First-principles data

Ta4MnSi3 (space group I4/mcm) by r2SCAN => net magnetic moment μ 0.00 μB per atom
orthorhombic Ba$_3$Sn$_2$O$_7$ (space group Cmmm), electron transport by HSE06+SOC => (S²σ/τ)_max at T = 300 K 2.4 ×10¹⁰ W/(m K² s), (S²σ/τ)_max at T = 600 K 6.5 ×10¹⁰ W/(m K² s), (S²σ/τ)_max at T = 900 K 11 ×10¹⁰ W/(m K² s)
Cs2K2TeO5 (space group P42/mnm), at 300 K by r2SCAN => median free path of the heat carriers 8.7 nm, median group velocity of heat-carrying phonons 1.6 km s⁻¹, median lifetime of heat-carrying phonons 5.3 ps
spinel ZnFe2O4 (space group Fd-3m) by r2SCAN+U => paramagnetic Curie temperature θ$_p$ -12 K [measured: Curie-Weiss temperature -25 K (roughly, the lowest of crystals that differ in disorder, from the magnetic susceptibility)]
orthorhombic MgAu$_5$Zn$_2$ (space group Fmm2) by r2SCAN => reflectance (λ = 450 nm) 60 %, reflectance (λ = 550 nm) 72 %, reflectance (λ = 633 nm) 83 %, reflectance (λ = 650 nm) 84 %
hexagonal BaCuAg (space group P$\bar{6}$m2) by r2SCAN => shear modulus μ 18.0 GPa, Young's modulus (Y) 46.9 GPa, Poisson coefficient 0.31, D$_{calc}$ 6.26 g cm⁻³, inverse volume compressibility 39.2 GPa, universal elastic anisotropy index 0.17
rhombohedral NiGeO$_3$ (space group R$\bar{3}$) by r2SCAN+U => bulk modulus B$_0$ 216 GPa
LaMnSb3 (space group Pbcm) by r2SCAN+rVV10 => spontaneous magnetization 0.29 T, electron spin polarisation at ε$_F$ 8 %
monoclinic Na$_2$Zn$_3$F$_8$ (space group C2/m) by r2SCAN => energy above the hull (EAH) 20 meV/atom, cohesive energy 3.75 eV atom⁻¹, D$_{calc}$ 3.91 g cm⁻³
cubic Mo$_7$Ni (space group Im$\bar{3}$m) by TASK => density of states within about 0.2 eV of the Fermi energy 0.773 states/eV per atom
monoclinic Ir$_2$Al$_8$Ge (space group C2/m) by r2SCAN => density of states at the Fermi energy 0.24 per eV per atom
Au(111) deposited on HfO$_2$(100) (polar orthorhombic hafnia type) by r2SCAN+rVV10 (remark: this method failed a lab check: a work of adhesion's change between two substrates) => work of interfacial separation per unit area 0.64 J/m^2, interfacial work of adhesion (bounded above by 2γ of the metal) 0.64 J/m^2, Young's contact angle 118 degrees
PbGaF5 (space group I4/m) by r2SCAN+SOC => valence-band spin splitting Δ$_v$ 0.00 meV, spin-splitting coefficient α$_{VB}$ 0.00 eV Å, spin splitting Δ$_{CB}$ 0.00 meV, conduction-band spin-splitting constant α 0.00 eV Å
tetragonal CrRuRh$_2$ (space group I4/mmm) by r2SCAN => plasma frequency 5.38 eV, v$_F$,rms 4.87 ×10⁵ m/s, product of resistivity and mean free path 8.67 ×10⁻¹⁶ Ω m², lowest free-carrier plasma energy 4.09 eV, largest principal value of ω$_p$ 5.92 eV, ρ × λ (best axis) 7.06 ×10⁻¹⁶ Ω m²
orthorhombic Sr$_3$Cu$_4$Si$_4$ (space group Immm) by r2SCAN => mean atoms-in-molecules (AIM) charge on Sr 1.37 e, mean atoms-in-molecules (AIM) charge on Cu -0.39 e, mean atoms-in-molecules (AIM) charge on Si -0.63 e
cubic La$_4$IrAl (space group F$\bar{4}$3m) by r2SCAN => average volume of lanthanum atoms by Bader partitioning 28.5 Å^3, average volume of iridium atoms by Bader partitioning 31.8 Å^3, average volume of aluminum atoms by Bader partitioning 31.2 Å^3
orthorhombic PrNi$_2$Ga$_3$ (space group Cmcm) by r2SCAN => V/N 16.4 Å³ per atom
SrPd2Sn2 (space group P4/nmm) by r2SCAN => density of states within about 0.2 eV of the Fermi energy 0.464 states/eV per atom
monoclinic ScTaO$_4$(010) deposited on triclinic Ca$_2$V$_2$O$_7$(100) by r2SCAN+rVV10 => interface separation energy 1.14 J/m^2, minimum interfacial distance 2.17 Å, dipole-induced potential shift at the interface 0.21 eV
rhombohedral LaZnGeI (space group R$\bar{3}$m), +3.6% biaxial strain parallel to (0001) by HSE06+D3 => lattice parameter along the a axis 4.500 Å, lattice constant c 42.43 Å, D$_{calc}$ 5.407 g cm⁻³, average nearest-neighbor distance ⟨d$_{NN}$⟩ 2.901 Å, minimum first-shell coordination distance d$_{min}$ of Zn 2.629 Å, distance from Zn to its farthest first-shell neighbor 2.689 Å
orthorhombic La$_2$MgZnTe$_5$ (space group Cmc2$_1$) by r2SCAN+rVV10 => calculated minimum direct energy gap 1.23 eV, calculated band-gap energy (incl. SOC) 0.86 eV
orthorhombic CoInAs (space group Pmn2$_1$) by r2SCAN => 3d-projected local density of states at the Fermi level per eV per cobalt atom 0.69, 5s-projected local density of states at the Fermi level per eV per indium atom 0.032, 5p-projected local density of states at the Fermi level per eV per indium atom 0.20, 4s-projected local density of states at the Fermi level per eV per arsenic atom 0.039, 4p-projected local density of states at the Fermi level per eV per arsenic atom 0.16
rhombohedral Cd$_9$In$_{14}$GeS$_{32}$ (space group R3m), neutral In vacancy by r2SCAN => change in net magnetic moment per vacancy 0.00 Bohr magnetons
MgCo2SbO6 (space group R3), at 300 K by r2SCAN+U => single-grain lattice thermal conductivity κ$_l$ (a axis, 100 nm grain) 8.3 W/(m·K), κ$_L$ along b in a single 100 nm grain 8.3 W/(m·K), lattice thermal conductivity along the c axis within a single 100 nm grain 5.4 W/(m·K)
α-Ta$_3$Ge, arsenic dissolved at low concentration by r2SCAN (remark: it replaces Ge; with a chemical potential of -1.24 eV for the replaced atom) => solution energy E$_{sol}$ (elemental solute reference) -1.61 eV
hexagonal Ca$_5$Pd (space group P$\bar{6}$2m) by SCAN+rVV10 => V/N 33.0 Å³ per atom
rhombohedral Cs$_2$MgMnBr$_6$ (space group R$\bar{3}$m) by HSE06 => maximum magnitude of the atomic-sphere moment μ(Mn) 4.56 Bohr magnetons
monoclinic perovskite bismuth manganese trioxide (space group C2/c), start: HSE06 by G₀W₀@HSE06 => E$_g$ (G0W0/HSE06) 1.00 eV, smallest direct QP gap between same-spin bands from one-shot GW on HSE06 1.01 eV, spin splitting of the conduction band edge (HSE06+G0W0) 1.16 eV, valence band edge spin splitting (HSE06+G0W0) 1.81 eV [measured: band gap 0.9 eV (monoclinic distorted perovskite, powder, soft X-ray emission and absorption)]
orthorhombic YSc$_2$Ag (space group Immm) by r2SCAN => Re ε$_r$ at 633 nm wavelength -0.69, imaginary part of the relative permittivity at 633 nm 15
monoclinic Lu(SeO$_3$)F (space group P2$_1$/m), holes in the valence band by r2SCAN+SOC => Seebeck coefficient at 300 K and a carrier concentration of 1e+18 cm⁻³ 690 μV K⁻¹, Seebeck coefficient at 300 K and a carrier concentration of 1e+19 cm⁻³ 491 μV K⁻¹, Seebeck coefficient at 300 K and a carrier concentration of 1e+20 cm⁻³ 294 μV K⁻¹, Seebeck coefficient at 300 K and a carrier concentration of 1e+21 cm⁻³ 111 μV K⁻¹
rhombohedral CsRbKCu₃AsP (space group R3m, No. 160), 2 + 2 superlattice by r2SCAN => effective mass of electrons 0.55 m_0
hexagonal CsCrF$_4$ (space group P$\bar{6}$2m) by r2SCAN+U => energy above the hull (EAH) 0.0 meV/atom, D$_{calc}$ 4.19 g cm⁻³